Calculated properties

ScGaAl2N4 [Cm] / LDA / calculated band gap 3.04 eV
tetragonal Au4Al3 (110) [I4/mmm], slab thickness = 9.8 Å / HSE06 / calculated band gap 0.00 eV
zinc-blende CdS [F-43m], +3% shear strain between [110] and [001] / HSE06 / calculated band gap 2.06 eV [lab value: unstrained CdS (zincblende, F-43m): band gap = 2.4 eV (300 K, direct)]
monoclinic bismuth [C2/m], Si in dilute solid solution / r²SCAN+rVV10 (remark: it replaces Bi) / heat of solution from its element 1.07 eV / change of volume -2.4 Å³ per solute atom
triclinic AuSeO4 [P-1], for T = 300 K / r²SCAN+rVV10 / median speed (heat carriers) 1.7 km/s
orthorhombic In3Al2As2P3 [Imm2] / vdW-DF3-opt1 / volume 24.5 Å³ per atom
RhSn [P-62m], (0001) surface / PBEsol / work function 4.46 eV
Fm-3m CoSi2(111) on Pmc21 ScAlN2(110) [wurtzite (10-10)] / r²SCAN+rVV10 / shortest distance across 1.79 Å / interface dipole 2.79 eV
BiZnO2F [P21/m] / r²SCAN+rVV10 shifted to the HSE06 gap / refractive index at long wavelengths 2.03 / electronic permittivity 4.11 / refractive index at 589 nm 2.08 / birefringence at long wavelengths 0.122 / birefringence at 589 nm 0.141 / Abbe number 25
monoclinic Te2O5(001) deposited on hexagonal MoS2(0001) / r²SCAN+rVV10 with HSE06 band edges / valence offset (film less substrate) -2.72 eV / conduction offset (film less substrate) -0.831 eV
cubic ordered Ga0.875Al0.125P (311) [F-43m] / r2SCAN / surface energy 1.16 J/m²
potarite (PdHg), shear strain of +3% between the [100] and [001] directions / r2SCAN / lowest optical phonon at the zone centre (negative if imaginary) 111.6 cm⁻¹
cubic CeO2(111) deposited on tetragonal Bi2O2Se(101) / r²SCAN+rVV10 with HSE06 band edges / valence offset (film less substrate) -2.40 eV
monoclinic LaWO4 [C2/c] / r2SCAN / volume 13.6 Å³ per atom
tetragonal Ta4CoSi [I422] / r2SCAN / bulk modulus 228 GPa
tetragonal MoCr2MnAl2 [P4mm], neutral V(Mo) center, Mo-rich chemical potentials / r2SCAN / formation energy 1.29 eV
monoclinic manganese tetraboride [P2_1/c] / vdW-DF2, Reuss's bound, as under hydrostatic pressure / bulk modulus 231 GPa [lab value: bulk modulus = 254 GPa (monoclinic, Peierls-distorted, synchrotron powder X-ray diffraction in diamond anvil cell)]
tetragonal Mo2Ni9Zn [P4/mmm] / r2SCAN / quadrupole coupling size (Zn) 1.83 MHz / highest NQR line (Zn) 0.548 MHz
orthorhombic CaCuIn4 [Cmcm] / r2SCAN (remark: metallic, and in good metals electrons carry most of the heat) / bulk over shear modulus 2.10 / longitudinal sound speed 3.66 km/s / transverse sound speed 1.97 km/s / mean sound speed 2.20 km/s / Debye temperature 230 K / minimum lattice thermal conductivity 0.52 W/(m K)
Ta4WRh [P4/mmm] / r2SCAN / resistivity times mean free path along worst axis 19.6 ×10⁻¹⁶ Ω m²
monoclinic Ca6AgAu3 [P2_1/m] / r2SCAN / mean Bader basin volume (Ca) 17.5 Å³ / mean Bader basin volume (Ag) 42.6 Å³ / mean Bader basin volume (Au) 48.2 Å³
amorphous Sb43Si19Se28Te10 / r²SCAN with HSE06's shift (remark: a learned potential made the glass) / refractive index at 1550 nm 4.191
Ag3PSe4 [P-43n] / r2SCAN (remark: has imaginary modes) / most imaginary phonon frequency -19 cm-1 / highest phonon frequency 412 cm-1
monoclinic Sc6CAs2 [P2_1/c] / r2SCAN / resistivity times mean free path along worst axis 57.2 ×10⁻¹⁶ Ω m² / spin polarisation of current 26 %